[PET-MAD-S 1.6 (machine-learned potential)] magnesium germanium nitride (MgGeN2) (P3m1): bulk modulus K = 137 GPa
[r²SCAN] tetragonal zircon bismuth vanadate: bulk modulus K = 125 GPa; vs lab value: BiVO4 (C2/c): bulk modulus 150 GPa
[r²SCAN] Sc2Ge (P6_3/mmc): bulk modulus K = 86 GPa
[GGA-PBEsol] TiAl3-type TlPd3 (I4/mmm): bulk modulus K = 166 GPa
[r²SCAN] Ir2CuBe3 (P-3m1): bulk modulus K = 229 GPa
[EAM (force field)] Co (Fm-3m): bulk modulus K = 176 GPa; vs lab value: bulk modulus 182 GPa (300 K)
[GGA-PBEsol] antifluorite Rb2S (Fm-3m), at 6 GPa: bulk modulus K = 41 GPa
[GGA-PBEsol] TaSiC2 (P-4m2): bulk modulus K = 218 GPa
[GGA-PBE] rock-salt sodium fluoride (Fm-3m): bulk modulus K = 46 GPa; vs lab value: bulk modulus 48.5 GPa
[GGA-PBEsol] galena (PbS) (Fm-3m), started as rocksalt: bulk modulus K = 60 GPa; vs lab value: bulk modulus 62.8 GPa (rocksalt (B1))
[GGA-PBEsol] zinc-blende boron phosphide (F-43m): bulk modulus K = 169 GPa; vs lab value: bulk modulus 175 GPa (polycrystal, 298 K)
[SevenNet-0 (machine-learned potential)] PtCoNiAl3 (P4mm): bulk modulus K = 169 GPa
[GGA-PBEsol] RhCuAl2 (Fm-3m): bulk modulus K = 171 GPa
[GGA-PBEsol] cubic cadmium selenide (F-43m): bulk modulus K = 52 GPa; vs lab value: CdSe (wurtzite, P63mc): bulk modulus 53 GPa
[GGA-PBE] TaCo3B2 (P6/mmm): bulk modulus K = 284 GPa
[GGA-PBEsol] zinc-blende InSb (F-43m), at 6 GPa: bulk modulus K = 70 GPa; vs lab value: InSb (F-43m) at ambient pressure: bulk modulus 46.6 GPa (300 K, from measured elastic constants)